Simulation summary

SevenNet-l3i5 (machine-learned potential) predicts that WMo3 (P2/m) has a lowest zone-centre optic mode frequency (negative when imaginary) of 108.8 cm⁻¹.
RPBE predicts that cubic ReO3 has a lowest zone-centre optic mode frequency (negative when imaginary) of 333.5 cm⁻¹.
PET-OMat-S (machine-learned potential) predicts that zinc-blende Si0.5Ge0.5 (F-43m) (ε_biax = -1.6% in the (001) plane) has a lowest zone-centre optic mode frequency (negative when imaginary) of 406.7 cm⁻¹, a mean κ_lat (T = 300 K) of 118.3 W/m·K, a lattice thermal conductivity κ_⊥ (normal to c) at 300 K of 116.0 W/m·K, a c-axis κ_lat at 300 K of 123.0 W/m·K and a direction-averaged lattice contribution to the thermal conductivity at 300 K with every element isotopically pure of 162.8 W/m·K.
SevenNet-l3i5 (machine-learned potential) predicts that Na2PbO2 (I4/mmm) has a lowest zone-centre optic mode frequency (negative when imaginary) of -101.3 cm⁻¹.
In experiments on MgB2 (P6/mmm) at ambient pressure, the resistivity is 9.6 μΩ cm (polycrystal, 300 K), the resistivity is 14.4 μΩ cm (polycrystal, 300 K, fully dense, minor MgO, four-probe) and the electron–phonon coupling constant is 0.9 (by McMillan's formula, from measured Tc and average phonon energy, mu* = 0.1 assumed). r²SCAN predicts that AlB2-type MgB2 (P6/mmm) (P = 20 GPa) has a lowest zone-centre optic mode frequency (negative when imaginary) of 411.6 cm⁻¹, an ab-plane electron-phonon resistivity at 300 K of 4.198 micro-ohm cm, a c-axis resistivity due to electron-phonon scattering at 300 K of 3.904 micro-ohm cm, an e-ph coupling constant of 0.539 and an electron mean free path at 300 K of 26.36 nm.
GGA-PBE gives Al5PAs4 (I-4) (-4.5% biaxial strain in the (001) plane, other dimensions held) a lowest zone-centre optic mode frequency (negative when imaginary) of 107.4 cm⁻¹.
GGA-PBEsol predicts that ordered AlP0.5Sb0.5 (R3m) (P = 2 GPa) has a lowest zone-centre optic mode frequency (negative when imaginary) of 65.10 cm⁻¹.
Experimentally, unstrained CoSi2 (Fm-3m) has a resistivity of 15 μΩ cm (single crystal, 298 K, high residual resistivity from defects). GGA-PBEsol predicts that fluorite-type CoSi2 (uniaxial [001] strain of +1.5%, laterally clamped) has a lowest zone-centre optic mode frequency (negative when imaginary) of 320.5 cm⁻¹, an ab-plane electron-phonon resistivity at 300 K of 9.716 micro-ohm cm, a c-axis resistivity due to electron-phonon scattering at 300 K of 9.388 micro-ohm cm, an e-ph coupling constant of 0.389 and an electron mean free path at 300 K of 10.32 nm.
SevenNet-0 (machine-learned potential) predicts that Sn2ZrTiO6 (Fm-3m) has a lowest zone-centre optic mode frequency (negative when imaginary) of -200.7 cm⁻¹.
r²SCAN gives the Ti-W-Mo-Ni compound TiWMoNi (F-43m) a lowest zone-centre optic mode frequency (negative when imaginary) of 146.0 cm⁻¹, an e-ph coupling constant of 0.899 and an electron mean free path at 300 K of 1.550 nm.
GGA-PBEsol predicts that the aluminum niobium carbide AlNbC2 (P3m1) has a lowest zone-centre optic mode frequency (negative when imaginary) of 224.1 cm⁻¹, an ab-plane electron-phonon resistivity at 300 K of 75.74 micro-ohm cm, a c-axis resistivity due to electron-phonon scattering at 300 K of 44.99 micro-ohm cm and an electron mean free path at 300 K of 7.123 nm.
PET-OMAD-S (machine-learned potential) predicts that the zirconium tungsten vanadium carbide ZrWVC3 (P3m1) has a lowest zone-centre optic mode frequency (negative when imaginary) of 119.3 cm⁻¹.
MACE-MPA-0 (machine-learned potential) gives cubic TiC (strained +1.12% in shear between [110] and [001]) a lowest zone-centre optic mode frequency (negative when imaginary) of 460.2 cm⁻¹.
PET-OMAD-S (machine-learned potential) gives a sheet of InS (-1.5% uniaxial strain in its plane, at right angles to a shortest lattice vector) a lowest zone-centre optic mode frequency (negative when imaginary) of 34.31 cm⁻¹.
MACE-MPA-0 (machine-learned potential) predicts that ZrNbSi (P3m1) has a lowest zone-centre optic mode frequency (negative when imaginary) of 128.1 cm⁻¹.
Experimentally, MgCO3 (R-3c) has a thermal conductivity of 5.82 W/(m K) (magnesite, 298 K, natural), a thermal conductivity of 5.83 W/(m K) (magnesite, polycrystal, 298 K) and a thermal conductivity of 5.83 W/(m K) (magnesite, polycrystal, 298 K, average over crystal orientations). GGA-PBEsol gives calcite-type MgCO3 a lowest zone-centre optic mode frequency (negative when imaginary) of 213.4 cm⁻¹, a mean κ_lat (T = 300 K) of 16.19 W/m·K, a lattice thermal conductivity κ_⊥ (normal to c) at 300 K of 16.28 W/m·K, a c-axis κ_lat at 300 K of 16.01 W/m·K and a direction-averaged lattice contribution to the thermal conductivity at 300 K with every element isotopically pure of 16.55 W/m·K.
PET-OMAD-S (machine-learned potential) gives gray tin (Sn) (ε_biax = -0.5% in the (001) plane) a lowest zone-centre optic mode frequency (negative when imaginary) of 183.3 cm⁻¹.
GGA-PBEsol predicts that the gallium aluminum antimonide Ga2AlSb3 (Imm2) has a lowest zone-centre optic mode frequency (negative when imaginary) of 54.22 cm⁻¹, a mean κ_lat (T = 300 K) of 31.41 W/m·K and a direction-averaged lattice contribution to the thermal conductivity at 300 K with every element isotopically pure of 32.15 W/m·K.
GGA-PBE gives Au2BiSn (P-6m2) a lowest zone-centre optic mode frequency (negative when imaginary) of 53.83 cm⁻¹.
PET-OMAD-S (machine-learned potential) predicts that GaSbBP3 (P3m1) has a lowest zone-centre optic mode frequency (negative when imaginary) of 47.88 cm⁻¹.
GGA-PBEsol gives wurtzite ZnO (P6_3mc) (uniaxial [0001] strain of +2.25%, laterally clamped) a lowest zone-centre optic mode frequency (negative when imaginary) of 89.58 cm⁻¹.